Computed values

- K3EuV2O8 (space group P21/m): r²SCAN computed minimum direct energy gap 0.65 eV
- Hf2Fe3Ru (space group P63/mmc): r²SCAN magnetization 0.80 T, spin polarisation at the Fermi level -18 %
- Ge3PbC4 (space group Pm): LDA average DOS within approximately ±0.2 eV of the Fermi level 0.271 states/eV per atom
- chalcopyrite CuAlS2 (space group I-42d): perturbation theory (r2SCAN) clamped-ion permittivity ε_∞ used for AMSET transport calculations 6.0
- tribasic lead sulfate (Pb4O2(SO4)(OH)2): r2SCAN+rVV10 ratio of bulk modulus to shear modulus 3.34, v_l 2.57 km s⁻¹, transverse wave speed c_T 1.19 km s⁻¹, average sound velocity 1.34 km s⁻¹, Debye temperature θ_D 161 K, lower limit of lattice thermal conductivity 0.45 W m-1 K-1
- SnTa2O6 (space group C2/c): r²SCAN mean vibrational wavenumber of the Sn sublattice 120 cm^-1, mean vibrational wavenumber of the Ta sublattice 180 cm^-1, mean vibrational wavenumber of the O sublattice 440 cm^-1
- Cu2B2TeS3 (space group C2): the study of doping limits (r2SCAN, against HSE06's band edges) n-type dopability limit below the conduction-band minimum (CBM) 1.50 eV, lowest Fermi level attainable by p-type doping, referenced to the VBM -0.49 eV
- GaAs/In0.125Al0.75Ga0.125P, (001) orientation, at the in-plane lattice constant of GaAs: HSE06 + SOC conduction band offset ΔE_c (positive if lower in GaAs) -0.147 eV, valence band offset ΔE_v (positive if lower in In0.125Al0.75Ga0.125P) 0.775 eV, computed bandgap of GaAs 1.304 eV, computed bandgap of In0.125Al0.75Ga0.125P 1.933 eV
- RuCo3Al4 (space group P4/mmm): LDA formation energy from the elements -0.68 eV per atom
- RbNpSn2Br8 (space group P2/m): r2SCAN+rVV10 formation energy from the elements -1.33 eV per atom
- SrAg2PuF8 (space group Pmmm): r²SCAN computed minimum direct energy gap 0.68 eV, computed band gap including spin-orbit coupling 0.76 eV
- InGa3P2Sb2 (space group R3m): r²SCAN lattice constant a 4.163 Å, c lattice constant 41.29 Å
- Fe7C3 (space group Pnma): r2SCANh lattice constant a 4.481 Å, b-axis lattice constant 6.910 Å, c lattice constant 11.978 Å [measured: a = 4.537, b = 6.892, c = 11.913 Å (diffraction, on the paper's own axes)]
- MnCoSn4 (space group I4/m): r2SCAN + SOC magnetocrystalline anisotropy constant -0.85 MJ/m³, magnetic anisotropy energy (MAE) -0.32 meV per magnetic atom, net spin magnetization 0.10 T
- BeZn3SeTe3 (space group R3m): PET-MAD-S 1.6+D3(BJ) (machine-learned potential) single-crystal elastic constant C44 26.29 GPa, Poisson's ratio (Hill) 0.282, longitudinal sound speed in the polycrystalline material 4.043 km s⁻¹, polycrystalline transverse sound velocity 2.229 km s⁻¹, Debye temperature Θ_D from the average sound velocity 252.1 K
- WSi2As2P2 (space group R3m): HSE computed band gap 0.76 eV